Computed values

* orthorhombic CuMn₂O₄ (Imma): r2SCAN+U formation energy relative to the convex hull 25 meV per atom, density of states at the Fermi level 0.012 per eV per atom, unenhanced Sommerfeld coefficient γ 0.21 mJ/(mol K²), calculated density 5.36 g/cc [measured: CuMn2O4 (Fd-3m): density = 5270 kg/m³]
* TiN, -2% biaxial strain in the (111) plane: PBEsol+DMFT linear specific heat coefficient γ 2.232 mJ/(mol K²) [measured: unstrained TiN (B1, Fm-3m): Sommerfeld coefficient = 3.3 mJ/(mol K²) (low-temperature specific heat)]
* BaIr2In5 (Immm): r2SCAN formation energy relative to the convex hull 0.0 meV per atom, cohesive energy (E_coh) 3.96 eV per atom, density of states at the Fermi level 0.48 per eV per atom, unenhanced Sommerfeld coefficient γ 9.04 mJ/(mol K²), calculated density 9.33 g/cc, E_form (SOC) -0.422 eV per atom
* Cu₇In₃ co-doped with Pd (6 of 28 Cu sites) and Zn (2 of 12 In sites): r2SCAN (remark: it fails the test of stability) (V_compound − V_elements)/V_elements -8.09 %, enthalpy of formation -0.164 eV/atom, E_hull (compound itself excluded from the hull) 0.061 eV/atom
* Cr2NiPt6 (Fmmm): r2SCAN formation energy relative to the convex hull 3 meV per atom, cohesive energy (E_coh) 5.39 eV per atom, density of states at the Fermi level 0.70 per eV per atom, unenhanced Sommerfeld coefficient γ 14.76 mJ/(mol K²), calculated density 17.18 g/cc, E_form (SOC) -0.298 eV per atom
* tetragonal LaPd₅P (P4/mmm): r2SCAN formation energy relative to the convex hull 97 meV per atom, cohesive energy (E_coh) 4.66 eV per atom, density of states at the Fermi level 0.38 per eV per atom, unenhanced Sommerfeld coefficient γ 6.30 mJ/(mol K²), calculated density 9.71 g/cc
* rhombohedral ordered Hf₀.₈Zr₀.₂N (R3m): r2SCAN, harmonic ω_upper/ω_lower of the lowest phonon gap (r2SCAN, 1 if none) 1.62, DFT-r2SCAN zero point energy 61.5 meV per atom, r2SCAN phonon entropy S_ph(298 K) 42.6 J/(mol K)
* orthorhombic K₂SrInAs₂ (Pmc2₁): r2SCAN+rVV10 formation energy relative to the convex hull 45 meV per atom, cohesive energy (E_coh) 2.86 eV per atom, density of states at the Fermi level 0.21 per eV per atom, unenhanced Sommerfeld coefficient γ 2.94 mJ/(mol K²), calculated density 3.95 g/cc
* MgRhN (P4/mmm): PBEsol+DMFT linear specific heat coefficient γ 5.445 mJ/(mol K²)
* hexagonal Ta₃AsS₃ (P6₃/m): r2SCAN formation energy relative to the convex hull 58 meV per atom, cohesive energy (E_coh) 6.08 eV per atom, density of states at the Fermi level 0.37 per eV per atom, unenhanced Sommerfeld coefficient γ 6.02 mJ/(mol K²), calculated density 8.50 g/cc, E_form (SOC) -0.988 eV per atom
* γ-SeO₂: r2SCAN+rVV10, harmonic highest frequency in the r²SCAN phonon dispersion 958 cm^-1, r2SCAN phonon entropy S_ph(298 K) 68.7 J/(mol K), max. imag. phonon freq. (r2SCAN, listed as negative, 0 if none) 0 cm^-1, harmonic lattice heat capacity per unit volume C_V/V at 298 K (r2SCAN including dispersion) 2.251 MJ/(m³·K) [measured: SeO2 (P42/mbc): standard entropy = 67 J/(mol K) (298 K)]
* Ti5Al2C3 (R-3m): r2SCAN+DMFT at 600 K with a fixed double counting DMFT magnetic-ion character of the band-edge states (lesser of the two edge values, 0 if there is no gap or a broad band defines it) 0.00 %, electronic heat capacity coefficient by DMFT 7.5 mJ/(mol K²)
* rhombohedral ordered ScGa₀.₂₅Al₀.₇₅ (R-3m): r2SCAN formation energy relative to the convex hull 34 meV per atom, cohesive energy (E_coh) 4.22 eV per atom, density of states at the Fermi level 0.35 per eV per atom, unenhanced Sommerfeld coefficient γ 1.66 mJ/(mol K²), calculated density 3.61 g/cc
* trigonal Ba₃Hf₂TiO₉ (P-3m1): r2SCAN constant-volume heat capacity at 50 K 63 J/(mol K), constant-volume heat capacity at 100 K 154 J/(mol K), constant-volume heat capacity at 200 K 261 J/(mol K), constant-volume heat capacity at 298 K 309 J/(mol K), constant-volume heat capacity at 600 K 354 J/(mol K), constant-volume heat capacity at 1000 K 368 J/(mol K)
* orthorhombic ScIr₅ (Cmmm): r2SCAN formation energy relative to the convex hull 56 meV per atom, cohesive energy (E_coh) 7.03 eV per atom, density of states at the Fermi level 0.82 per eV per atom, unenhanced Sommerfeld coefficient γ 11.64 mJ/(mol K²), calculated density 18.8 g/cc, E_form (SOC) -0.425 eV per atom
* monoclinic Cu₂Au₃ (C2/m): r2SCAN formation energy relative to the convex hull 23 meV per atom, cohesive energy (E_coh) 3.64 eV per atom, density of states at the Fermi level 0.28 per eV per atom, unenhanced Sommerfeld coefficient γ 3.25 mJ/(mol K²), calculated density 15.63 g/cc, E_form (SOC) -0.037 eV per atom
* LaYGe2 (Amm2): r2SCAN formation energy relative to the convex hull 50 meV per atom, cohesive energy (E_coh) 4.87 eV per atom, density of states at the Fermi level 0.55 per eV per atom, unenhanced Sommerfeld coefficient γ 5.20 mJ/(mol K²), calculated density 6.19 g/cc
* trigonal RuIrNiAl₃ (P3m1): PBEsol+DMFT linear specific heat coefficient γ 8.178 mJ/(mol K²)
* rhombohedral HfRu₃C (R-3m): PBEsol+DMFT linear specific heat coefficient γ 4.295 mJ/(mol K²)
* orthorhombic HfBe (Cmcm): r2SCAN formation energy relative to the convex hull 45 meV per atom, cohesive energy (E_coh) 5.19 eV per atom, density of states at the Fermi level 0.84 per eV per atom, unenhanced Sommerfeld coefficient γ 3.98 mJ/(mol K²), calculated density 10.04 g/cc, E_form (SOC) -0.110 eV per atom
* orthorhombic SrSeO₄ (Cmcm): r2SCAN constant-volume heat capacity at 50 K 29.4 J/(mol K), constant-volume heat capacity at 100 K 60.6 J/(mol K), constant-volume heat capacity at 200 K 93.6 J/(mol K), constant-volume heat capacity at 298 K 112.2 J/(mol K), constant-volume heat capacity at 600 K 136.2 J/(mol K), constant-volume heat capacity at 1000 K 144.0 J/(mol K)
* triclinic V₂Se₃ (P-1): PBEsol+DMFT (remark: not the ground state) linear specific heat coefficient γ 61.00 mJ/(mol K²)
* orthorhombic Cu₂ZnSiSe₄ (Pmn2₁): r2SCAN constant-volume heat capacity at 50 K 64.0 J/(mol K), constant-volume heat capacity at 100 K 125.6 J/(mol K), constant-volume heat capacity at 200 K 171.2 J/(mol K), constant-volume heat capacity at 298 K 185.6 J/(mol K), constant-volume heat capacity at 600 K 196.0 J/(mol K), constant-volume heat capacity at 1000 K 198.4 J/(mol K)
* trigonal CoNi₃Cu₂ (P3m1), +2.4% uniaxial strain along [11-20]: PBEsol+DMFT linear specific heat coefficient γ 58.788 mJ/(mol K²)
* orthorhombic Hf₃CoIr₂ (Cmmm): r2SCAN formation energy relative to the convex hull 33 meV per atom, cohesive energy (E_coh) 7.16 eV per atom, density of states at the Fermi level 0.43 per eV per atom, unenhanced Sommerfeld coefficient γ 6.06 mJ/(mol K²), calculated density 15.96 g/cc, E_form (SOC) -0.819 eV per atom
* tetragonal CuNiMnO₄ (P4₃22): a learned potential, harmonic, on a structure that the potential relaxed and DFT didn't upper edge divided by lower edge of the lowest-frequency gap in the phonon spectrum computed with a machine-learning force field (1 without a gap) 1, vibrational zero-point energy calculated with a machine learning force field 68.5 meV per atom, vibrational entropy at 298 K by a learned potential 123.9 J/(mol K)
* AgCuZnGeTe4 (I-4): r2SCAN+rVV10, quasi-harmonic to first order, at constant pressure, with the electrons' part, if any r2SCAN isobaric heat capacity at 300 K 194.4 J/(mol K)
* hexagonal LaCuGa (P6₃/mmc): r2SCAN formation energy relative to the convex hull 34 meV per atom, cohesive energy (E_coh) 4.03 eV per atom, density of states at the Fermi level 0.75 per eV per atom, unenhanced Sommerfeld coefficient γ 5.31 mJ/(mol K²), calculated density 6.72 g/cc
* hexagonal YPtIn (P-62m): r2SCAN superconducting gap Δ 0.42 meV, relative variation of the superconducting energy gap Δ 37 %, London penetration depth λ_L 64 nm, coherence length ξ 120 nm, Sommerfeld constant γ including the electron-phonon factor (1 + λ) 10 mJ/(K² mol of formula units), spin-summed density of states at the Fermi energy 0.89 per eV per atom [measured: Sommerfeld coefficient = 6.69 mJ/(mol K²) (roughly, on a single crystal)]
* monoclinic Y₂GaAl₂ (C2/m): r2SCAN formation energy relative to the convex hull 73 meV per atom, cohesive energy (E_coh) 4.23 eV per atom, density of states at the Fermi level 0.51 per eV per atom, unenhanced Sommerfeld coefficient γ 6.00 mJ/(mol K²), calculated density 4.49 g/cc
* V₂CP MAX phase: PBEsol+DMFT linear specific heat coefficient γ 5.212 mJ/(mol K²)
* LiSrAs (Pnma): r2SCAN phonon contribution to the entropy (T = 50 K) 10.8 J/(mol K), phonon contribution to the entropy (T = 100 K) 34.8 J/(mol K), phonon contribution to the entropy (T = 200 K) 73.2 J/(mol K), phonon contribution to the entropy (T = 298 K) 99.9 J/(mol K), phonon contribution to the entropy (T = 600 K) 150.0 J/(mol K), phonon contribution to the entropy (T = 1000 K) 187.5 J/(mol K)